Formula & Space group & Case & Functional & Result & measured \\
\hline
CoV2O6 & C2 & - & r2SCAN+U & crystal density 2.86 g/cm3 & - \\
zinc-blende ZnS & F$\bar{4}$3m, cubic & - & PBE & average volume per atom 20.2 A^3/atom & volume = 20.51 Å³/atom (diffraction) \\
B2 ScMg & Pm$\bar{3}$m, cubic & - & r2SCAN & shear modulus G 27 GPa; Young modulus 70 GPa & - \\
LiPaO3 & Immm & (011) surface & r2SCAN+rVV10 & surface ionization potential 6.09 eV & - \\
Li2PdH2 & I4/mmm & - & r2SCAN & 300 K resistivity of 8-nm-wide square nanowires calculated with the r²SCAN functional 26.5 μΩ·cm & - \\
Heusler Ru$_2$TiAl & Fm$\bar{3}$m, cubic & - & r2SCAN & crystal density 8.30 g/cm3; cohesive energy (E$_{coh}$) 6.05 eV/atom; Fermi-level density of states 0.88 per eV per atom & - \\
caesium selenite & Pnma, orthorhombic & - & r2SCAN & magnetic moment 0.00 μB per atom & - \\
B2 ruthenium monoaluminide & Pm$\bar{3}$m, cubic & biaxially strained by -0.75% in the (111) plane & r2SCAN & density of states N(E) averaged over approximately E$_F$ ± 0.2 eV 0.747 states/eV per atom; average band velocity magnitude at E$_F$ 5.858 10⁵ m/s; intraband plasma frequency ω$_p$ (isotropic average) 8.113 eV; in-plane Drude plasma frequency 8.148 eV; Drude plasma frequency for light polarized along c 8.043 eV; (ρλ)_avg over directions 5.518 10⁻¹⁶ Ω m² & - \\
K$_2$SiN$_2$ & Ibam, orthorhombic & - & r2SCAN & crystal density 2.71 g/cm3; cohesive energy (E$_{coh}$) 3.90 eV/atom & - \\
Na$_2$MgIn$_2$S$_5$ & R3m, rhombohedral & - & r2SCAN & crystal density 3.71 g/cm3; formation energy with respect to competing phases 30 meV/atom; cohesive energy (E$_{coh}$) 3.53 eV/atom & - \\
Ba$_2$O(CN$_2$) & R$\bar{3}$m, rhombohedral & - & HSE06+D3 & magnetic moment 0.00 μB per atom & - \\
CrZnAl$_2$ & I4/mmm, tetragonal & - & r2SCAN & shear modulus G 78 GPa; Young modulus 183 GPa & - \\
B1 manganous oxide & - & u: 8.0, double counting: following, kelvin: 600 & PBEsol+DMFT at 600 K with U = 8 eV & magnetic-ion PDOS normalized to the total DOS at the poorer DMFT gap edge (0 when the gap is absent or determined by a wide band) 0.0 % & - \\
La$_2$Cu$_2$I & P$\bar{6}$m2, hexagonal & - & anisotropic Eliashberg theory in PBEsol & anisotropic Eliashberg T$_c$ 0.9 K & - \\
lutetium tritelluride & Cmcm, orthorhombic & - & LDA & enthalpy of formation -0.84 eV/atom & - \\
NaMgAs & P4/nmm, tetragonal & biaxially strained by -1% in the (001) plane & PBEsol & harmonic average of the effective mass of holes over crystal directions 0.500 m₀; ΔE vs. the undeformed cell 1.327 meV/atom; average in-plane stress (σ$_{xx}$ + σ$_{yy}$)/2 (tensile > 0) -0.785 GPa & - \\